We ran DFT-r2SCAN on Bi1 O6 Sb1 Sr2 [R-3] and found that its harmonic average of the effective mass of holes over crystal directions is 1.050 m_0.
When the potassium phosphide K2P3 [Fmmm] is calculated with DFT-HSE06, the computed minimum direct band gap is 1.28 eV and the computed band-gap energy (incl. SOC) is 1.28 eV.
We ran DFT-r2SCAN on Ag1 O4 Te1 [Pca21] and found that its compression modulus is 104 GPa.
When the silver zinc aluminum selenide AgZn2AlSe4 [I-42m] is calculated with DFT-HSE06, the high-frequency dielectric constant is 5.98, the refractive index n is 2.45, the birefringence δ is 0.019, the reflectivity below the band gap is 0.176 and the electronic dipole polarizability is 28.2 Å³ per formula unit.
We ran r2SCAN+rVV10 on As2 Be11 P6 Sr1 [I-4m2] and found that its magnetization M is 0.00 μB per atom.
When PtSe [R3m] (+2% biaxial strain in the (0001) plane) is calculated with PET-OMAD-S (machine-learned potential), the lowest zone-center optical phonon frequency (negative if imaginary) is 74.12 1/cm.
We ran DFT-r2SCAN on the silver vanadium oxide Ag3VO4 [Pmn21] and found that its nearest-neighbour V–O distance is 1.70 Å and its nearest-neighbour Ag–O distance is 2.23 Å.
When La2Pt intermetallic [I4/mcm] is calculated with DFT-r2SCAN, the ρ0λ along c is 12.11 10⁻¹⁶ Ω m².
We ran r2SCAN and HSE06 on the barium ruthenium fluoride Ba2RuF8 [C2/m] and found that its high-frequency dielectric constant is 2.28, its ε_ion is 4.03, its refractive index n is 1.51, its birefringence δ is 0.055, its reflectivity below the band gap is 0.041 and its electronic dipole polarizability is 14.1 Å³ per formula unit.
We ran DFT-HSE06 on fluorine substituting for oxygen in As1 Cu1 O4 [C2/m] (site 4i at 0.15 0 0.59) (remark: further charges may be stable) and found that its (0/+1) thermodynamic transition level above the valence band edge is 1.12 eV and its donor ionization energy (0/+1) is 1.03 eV.
When Al1 Ca2 F1 O9 Si2 Ti1 [P1] is calculated with DFT-r2SCAN, the maximum thickness-shear electromechanical coupling coefficient k² is 0.3 %, the largest effective e31 of a substrate-clamped film is 0.23 C/m² and the highest piezoelectric harvester figure of merit is 0.4 GPa.
We ran DFT-r2SCAN on the lithium yttrium indium sulfide Li4Y3InS8 [R-3m] and found that its energy above the convex hull is 28 meV per atom, its cohesive energy (E_coh) is 4.64 eV/atom and its mass density is 3.45 g/cm³.
We ran the RPA on the volume (on PBEsol's orbitals) on Na2 O6 Sn1 Te1 [P21/c] and found that its RPA atomic volume is 11.39 Å³ per atom. Experimentally, it has a volume of 11.35 Å³/atom (diffraction).
When CaRhCuSi2 [I-4m2] is calculated with DFT-r2SCAN, the enthalpy of formation is -0.67 eV/atom.
We ran DFT (LDA) on a neutral vacancy on the platinum sublattice in MgPtCu4 intermetallic [F-43m] (24-atom cell) and found that its electronic DOS in a window of about ±0.4 eV centered on the Fermi energy is 0.353 states/eV per atom.
When Rh4NiAu intermetallic [P4/mmm] is calculated with DFT-r2SCAN, the compression modulus is 237 GPa.
We ran r2SCAN with HSE06 band edges on the sulfur self-interstitial in Mg4 N12 P6 S1 [I-43m] (in the growth that favours it most) and found that its defect formation energy ΔHD,q (q = -2, EF = EV) is 11.65 eV.
We ran MACE-MPA-0 (machine-learned potential) on Mn5PtCo6 intermetallic [Cmmm] and found that its compression modulus is 173 GPa.
When the bismuth aluminum oxide Bi12AlO20 [I23] is calculated with DFT-r2SCAN, the mass density is 9.19 g/cm³, the decomposition energy (negative if stable) is 31 meV per atom, the cohesive energy (E_coh) is 4.06 eV/atom and the total DOS at the Fermi energy is 0.38 per eV per atom.
When MoCoNi2 intermetallic [Cmcm] is calculated with DFT-r2SCAN, the cell volume per atom is 11.6 Å³ per atom.
We ran r2SCAN+rVV10 with HSE06 band edges on tetragonal MgAs4 (100) on top of cubic Ge (110) and found that its Ev(MgAs4) - Ev(Ge) is -0.973 eV and its Ec(MgAs4) - Ec(Ge) is -0.242 eV.
We ran WC on AlYCu2 intermetallic [Fm-3m] and found that its electronic DOS in a window of about ±0.2 eV centered on the Fermi energy is 0.378 states/eV per atom and its Fermi velocity averaged over the Fermi surface is 6.192 10⁵ m/s.
When Ba5AuZn4 intermetallic [P4/mmm] is calculated with DFT-r2SCAN, the ε1 at 633 nm is -2.3 and the imaginary part of the dielectric constant at a wavelength of 633 nm is 10.
When B2 O6 Sn1 Zr1 [R-3] is calculated with DD-r2SCANH with spin-orbit coupling, the excess of the smallest direct bandgap over the fundamental bandgap at the DD-r2SCANH level is 0.04 eV.